Computed values

Formula	Space group	Functional	Remark	Bulk modulus [GPa]	measured
Y6MgSn2S14	P3	r2SCAN	-	64	-
rock-salt EuSe	-	rev-vdW-DF2	-	48	bulk modulus 52 GPa (high-pressure compression)
O$_{9}$Ta$_{3}$Y	P2$_{1}$/m	r2SCAN	-	149	-
BaFLaSe$_{2}$	P4/nmm	r2SCAN+rVV10	-	51	-
Ge$_{4}$Ni$_{4}$Th$_{3}$	Immm	r2SCAN	-	132	-
Cs$_{2}$CuSe$_{3}$SnTe	Cm	MACE-MPA-0 (machine-learned potential)	-	16	-
Cu$_{5}$Rh	C2/m	r2SCAN	-	179	-
Nb2Cu3Al	P63/mmc	PBEsol	-	177	-
BiMg$_{2}$	I4/mmm	r2SCAN	-	43	-
C$_{4}$InNb$_{8}$	C2/m	r2SCAN	-	207	-
BaO$_{4}$Sr	C2/m	r2SCAN	-	56	-
NbO$_{4}$Sc	Cmmm	SevenNet-l3i5 (machine-learned potential)	-	186	-
LaPt$_{2}$ScZn$_{2}$	P$\bar{3}$m1	r2SCAN	-	103	-
AlB$_{6}$Mg	Cmce	r2SCAN	-	147	-
GaLaPt$_{2}$Ti	I$\bar{4}$m2	PBEsol	-	134	-
CaF$_{8}$SrZn$_{2}$	I$\bar{4}$	r2SCAN	-	72	-
F$_{2}$La$_{2}$LiLuO$_{8}$Si$_{2}$	P2$_{1}$	r2SCAN	-	109	-
LaO$_{8}$V$_{2}$Y	I$\bar{4}$m2	r2SCAN	-	125	-
Rb$_{3}$Se$_{6}$Si$_{2}$Tl	P1	PBEsol	-	13	-
NbTe$_{4}$Ti	P2$_{1}$/m	r2SCAN+D4	-	31	-
hcp Mg	-	r2SCAN	-	40	bulk modulus 35.4 GPa (hcp, polycrystal)
B$_{6}$Ta$_{5}$	Cmmm	r2SCAN	-	306	-
FeRhZr$_{4}$	P4/mcc	r2SCAN	-	118	-
C15 Al$_{2}$Ca	Fd$\bar{3}$m	MS2	-	60	bulk modulus 47 GPa
Fe$_{4}$Ir	I4/m	r2SCAN	-	206	-
Ag$_{2}$S$_{3}$SeSiSr	P1	PET-MAD-S 1.6 (machine-learned potential)	-	44	-
CaCr$_{2}$O$_{6}$	C2/m	r2SCAN+U	-	38	-
Ca$_{2}$Cu$_{3}$Ga$_{6}$	R$\bar{3}$c	r2SCAN	-	78	-
As$_{3}$BiTl$_{4}$	P$\bar{4}$3m	LDA	-	46	-
RuPdNi2	P4/mmm	HSE06	doubtful: a missing or small moment may come from starting with too little spin, or none	233	-
Ag$_{4}$AlCa	Cmmm	r2SCAN	-	78	-
SrMgAu2Al2	P-3m1	r2SCAN	-	70	-